Computed values

DFT-PBEsol run on B5CN4 [Pmma] finished: mean atomic volume = 6.0 Å³ per atom
r²SCAN+U run on Mn5Sb(PO4)6 [P1] finished: shear modulus G = 47.1 GPa, Young's modulus = 126 GPa, Poisson's coefficient ν = 0.34, crystallographic density Dx = 3.58 g cm⁻³, bulk modulus (K) = 127 GPa, Ranganathan–Ostoja-Starzewski anisotropy index = 0.40
DFT-r2SCAN run on In2Ga4O9 [P-3c1, No. 165], T/K = 300 finished: third-order force as a percentage of the second-order force for classical thermal displacements = 14, 4ph percentage of the scattering rate of heat-carrying modes = 7, Wigner coherence term as a percentage of total κL = 10
DFT-r2SCAN run on Zn4P6ON12 (100) surface [I-43m, No. 217], terminated by half a layer of P, with 2 Zn beneath finished: E_surf = 2.18 J/m^2
DFT-PBEsol run on ordered Cd0.25Zn0.75Se0.75Te0.25 [R3m, No. 160] finished: bulk modulus K = 57 GPa
r²SCAN+rVV10 run on V2MoO8 [Cm, No. 8] finished: Mo-site Vzz = 14.1 ×10²¹ V/m², molybdenum electric field gradient (EFG) asymmetry parameter = 0.15, magnitude of the Mo quadrupole coupling constant = 7.50 MHz, highest pure quadrupole resonance frequency of molybdenum = 2.24 MHz
HSE06 + spin-orbit coupling run on AgPtAsS2 [Cmc2_1, No. 36], holes finished: thermoelectric power (TEP) at 900 K with doping of 1e+18 per cubic centimetre = 74 uV/K, thermoelectric power (TEP) at 900 K with doping of 1e+19 per cubic centimetre = 371 uV/K, thermoelectric power (TEP) at 900 K with doping of 1e+20 per cubic centimetre = 212 uV/K, thermoelectric power (TEP) at 900 K with doping of 1e+21 per cubic centimetre = 104 uV/K
r²SCAN + spin-orbit coupling run on Sr2ZnSi2O7 [P-42_1m, No. 113], holes finished: thermoelectric power (TEP) at room temperature with doping of 1e+18 per cubic centimetre = 612 uV/K, thermoelectric power (TEP) at room temperature with doping of 1e+19 per cubic centimetre = 415 uV/K, thermoelectric power (TEP) at room temperature with doping of 1e+20 per cubic centimetre = 221 uV/K
DFT-r2SCAN run on MgTiTeO6 [P-31c, No. 163], T/K = 600 finished: frequency ω at which the normalized cumulative κL reaches 50% = 75 cm^-1, frequency ω at which the normalized cumulative κL reaches 90% = 235 cm^-1
DFT-r2SCAN run on Pd3AgS [Pma2, No. 28] finished: 4d-projected local density of states at the Fermi level per eV per palladium atom = 0.43, 4d-projected local density of states at the Fermi level per eV per silver atom = 0.039, 3p-projected local density of states at the Fermi level per eV per sulfur atom = 0.52
r²SCAN shifted to the HSE06 gap run on La3CrWO6S3 [P6_3/m, No. 176] finished: long-wavelength refractive index = 2.48, ε∞ = 6.16, n(589 nm) = 2.64, birefringence Δn at long wavelengths = 0.131, refractive-index anisotropy at 589 nm = 0.161, optical absorption edge at 1 μm⁻¹ (direct transitions only) = 2.69 eV
DFT-r2SCAN run on Ba2Ag(BO3)2 [C2/m, No. 12] finished: vibrational free energy at 50 K = 79 meV per atom, vibrational free energy at 100 K = 77 meV per atom, vibrational free energy at 200 K = 65 meV per atom, vibrational free energy at 298 K = 45 meV per atom, vibrational free energy at 600 K = -49 meV per atom, vibrational free energy at 1000 K = -226 meV per atom
r²SCAN shifted to the HSE06 gap run on Hf2Pd2GaBi [I-42d, No. 122] finished: theoretical excess of the optical onset over the energy gap = 0.62 eV, optical absorption edge at 10 μm⁻¹ (direct transitions only) = 1.47 eV, coefficient of direct absorption for 589 nm light = 43 per μm, ideal PCE at 0.5 μm absorber thickness (direct transitions only) = 9.1 %
DFT-r2SCAN run on NaNiPuSe3 [Cmcm, No. 63] finished: max. atomic-sphere spin moment ms = 4.48 μB, energy by which the best altermagnetic configuration is favored over the best non-altermagnetic one = -53 meV per magnetic atom
r²SCAN+rVV10 run on TiS2 contact to ML MoSe2 finished: ideal work of separation (unrelaxed) = 0.299 J/m^2, interlayer distance = 3.32 Å, work function Φ of the contact = 5.94 eV, vacuum level with the sheet relative to that without it = -0.400 eV
DFT-r2SCAN run on SrMgCuZn2 [Imm2] (remark: metallic, and in good metals electrons carry most of the heat) finished: Pugh ratio (K/G) = 2.37, vl = 4.00 km/s, shear-wave speed cs = 2.08 km/s, average acoustic velocity = 2.33 km/s, Debye temp. = 251 K, minimum phonon thermal conductivity = 0.60 W/m-K
DFT-r2SCAN run on AgCd3Zr3F20 [P63/m] finished: dNN(Zr–F) = 2.00 Å, dNN(Ag–F) = 2.10 Å, dNN(Cd–F) = 2.20 Å
DFT-r2SCAN run on La7Rh5 [C2/m] finished: reflectance dip wavelength = 430 nm, reflectance at the local minimum of the reflection spectrum = 50 %
r²SCAN+rVV10 with HSE06 band edges run on HgIn4As4Se [R3m, No. 160], Se vacancy defect (VSe), growth conditions giving the lowest defect formation energy (remark: further charges may be stable) finished: formation energy at the VBM for charge state +2 = 0.90 eV, formation energy at the VBM for charge state 0 = 1.18 eV
DFT-r2SCAN run on La2Pd3AuAs4 [P-4m2] finished: unscreened Drude plasma frequency ħω_p = 3.52 eV, smallest principal Drude plasma energy ħω_p = 2.53 eV, energy of the lowest plasmon mode = 13.27 eV, solar absorptance at zero transmittance = 46 %, luminous transmittance of a 10 nm thick film = 28 %, hyperbolic spectral bandwidth Δ(ħω) = 0.00 eV
DFT-r2SCAN run on La2Ag3Al4Sn [P-4m2, No. 115] finished: L* = 79, CIELAB a* (+ red, − green) = 2, yellowness (b*) = 0.00, metric chroma C*ab = 2
DFT-HSE06 run on K2ZnTe2 [Ibam] finished: theoretical Eg (direct) = 3.09 eV, theoretical Eg^SOC = 2.64 eV, theoretical smallest same-k valence-to-conduction gap with SOC = 2.84 eV [observed: band gap 3.0 eV (powder, optical)]
DFT-PBEsol run on BaHgO2 [P63/mmc] finished: lowest zone-centre optic mode frequency (negative when imaginary) = 13.80 cm^-1, isotropic average of the lattice thermal conductivity tensor at room temperature = 6.589 W/m-K, basal-plane (⊥ c) lattice thermal conductivity at room temperature = 5.310 W/m-K, c-axis component of the lattice thermal conductivity tensor at room temperature = 9.148 W/m-K, κl,avg (300 K, no isotope scattering) = 6.624 W/m-K
DFT-r2SCAN run on Y2MnC2 [Pnma, No. 62] finished: bulk modulus K = 113 GPa
DFT-HSE06 run on Ag2InBS4 [I-4, No. 82], ε_biax = +3% in the (001) plane, all other strains zero finished: theoretical bandgap = 2.02 eV
r²SCAN+U run on BaW2O6 [C2/m, No. 12] finished: rms displacement of O along the a axis at 298 K = 0.108 Å, b-axis RMS displacement of O at 298 K = 0.101 Å, 298 K rms displacement ⟨u_c²⟩^(1/2) of oxygen atoms = 0.111 Å
DFT-r2SCAN run on Zr4Zn2O [C2/m] finished: room-temperature resistivity = 84.0 μΩ·cm
r²SCAN+U run on Li2MnOF3 [P41] finished: energy above the convex hull = 49 meV per atom, crystallographic density Dx = 3.28 g cm⁻³
r²SCAN+U+rVV10 shifted to the HSE06 gap run on C10H16CoO10 [P-1] finished: long-wavelength refractive index = 1.68, ε∞ = 2.82, n(589 nm) = 1.71, birefringence Δn at long wavelengths = 0.278, refractive-index anisotropy at 589 nm = 0.304, constringence = 31
r²SCAN+U run on Mn2CrO4 [C2/c, No. 15] finished: average net Bader charge per Mn atom = 1.66 e, average net Bader charge per Cr atom = 1.86 e, average net Bader charge per O atom = -1.29 e
DD-r²SCANH run on alpha-Al2O3 [R-3c, No. 167] finished: theoretical bandgap = 10.17 eV [observed: band gap 8.7 eV (α, single crystal)]
DFT-r2SCAN run on Heusler Fe2MnSi, Mn 2p core level, reference: ferromagnetic MnP, in space group 62 finished: binding energy with respect to EF = 638.49 eV, core-electron binding energy shift (ΔCEBE) = -0.21 eV, core-level binding energy shift due to initial-state effects = -0.59 eV, final-state contribution to the core-level shift = 0.38 eV